- BaLaS2 [P63/mmc]: r²SCAN+rVV10 distance to the convex hull 50 meV atom⁻¹, cohesive energy (E_coh) 5.56 eV per atom, electronic DOS g(E_F) 0.47 per eV per atom, Sommerfeld parameter γ from the bare DOS at E_F 4.44 mJ/(mol K²), theoretical density 4.99 g/cm3
- Y3HfAs4 [Cmmm]: DFT (r2SCAN) distance to the convex hull 12 meV atom⁻¹, cohesive energy (E_coh) 5.41 eV per atom, electronic DOS g(E_F) 0.21 per eV per atom, Sommerfeld parameter γ from the bare DOS at E_F 4.00 mJ/(mol K²), theoretical density 6.68 g/cm3, formation energy with SOC -1.637 eV per atom
- Sc2S [Pnma]: DFT (r2SCAN) distance to the convex hull 81 meV atom⁻¹, cohesive energy (E_coh) 5.00 eV per atom, electronic DOS g(E_F) 0.66 per eV per atom, Sommerfeld parameter γ from the bare DOS at E_F 4.65 mJ/(mol K²), theoretical density 3.59 g/cm3
- TaV3Mn4 [Pmmm]: DFT (r2SCAN) distance to the convex hull 57 meV atom⁻¹, cohesive energy (E_coh) 4.50 eV per atom, electronic DOS g(E_F) 0.58 per eV per atom, Sommerfeld parameter γ from the bare DOS at E_F 10.88 mJ/(mol K²), theoretical density 8.45 g/cm3, formation energy with SOC -0.147 eV per atom
- Ni9CuGa2 [P4/mmm]: DFT (r2SCAN) distance to the convex hull 27 meV atom⁻¹, cohesive energy (E_coh) 4.45 eV per atom, electronic DOS g(E_F) 0.68 per eV per atom, Sommerfeld parameter γ from the bare DOS at E_F 19.2 mJ/(mol K²), theoretical density 9.23 g/cm3
- SrPdAgAs2 [P4/nmm]: DFT (r2SCAN) distance to the convex hull 5 meV atom⁻¹, cohesive energy (E_coh) 3.62 eV per atom, electronic DOS g(E_F) 0.28 per eV per atom, Sommerfeld parameter γ from the bare DOS at E_F 3.30 mJ/(mol K²), theoretical density 7.13 g/cm3
- BaAu3Sb [Cmcm]: r²SCAN+rVV10 distance to the convex hull 43 meV atom⁻¹, cohesive energy (E_coh) 3.89 eV per atom, electronic DOS g(E_F) 0.29 per eV per atom, Sommerfeld parameter γ from the bare DOS at E_F 3.45 mJ/(mol K²), theoretical density 11.26 g/cm3, formation energy with SOC -0.589 eV per atom
- MnGe [P63/mmc]: DFT (r2SCAN) distance to the convex hull 30 meV atom⁻¹, cohesive energy (E_coh) 3.68 eV per atom, electronic DOS g(E_F) 0.27 per eV per atom, Sommerfeld parameter γ from the bare DOS at E_F 1.26 mJ/(mol K²), theoretical density 6.51 g/cm3 [experiment: MnGe (P213): Sommerfeld coefficient = 16 mJ/(mol K²)]
- Po2Se3 [C2/m]: r²SCAN+rVV10 distance to the convex hull 19 meV atom⁻¹, cohesive energy (E_coh) 2.65 eV per atom, electronic DOS g(E_F) 0.30 per eV per atom, Sommerfeld parameter γ from the bare DOS at E_F 3.50 mJ/(mol K²), theoretical density 7.58 g/cm3, formation energy with SOC -0.013 eV per atom
- CaRh2PdC [P4/mmm]: DFT (r2SCAN) distance to the convex hull 50 meV atom⁻¹, cohesive energy (E_coh) 5.24 eV per atom, electronic DOS g(E_F) 0.18 per eV per atom, Sommerfeld parameter γ from the bare DOS at E_F 2.10 mJ/(mol K²), theoretical density 8.36 g/cm3
- Sc2Pd12Ge7 [P-6]: DFT (r2SCAN) distance to the convex hull 23 meV atom⁻¹, cohesive energy (E_coh) 4.65 eV per atom, electronic DOS g(E_F) 0.29 per eV per atom, Sommerfeld parameter γ from the bare DOS at E_F 14.3 mJ/(mol K²), theoretical density 9.29 g/cm3
- Tl5Pu3O12 [P-62m]: r²SCAN+U distance to the convex hull 210 meV atom⁻¹, electronic DOS g(E_F) 0.05 per eV per atom, Sommerfeld parameter γ from the bare DOS at E_F 2.2 mJ/(mol K²), theoretical density 8.78 g/cm3, Fermi-level density of states g(E_F) in the presence of SOC 0.05 per eV per atom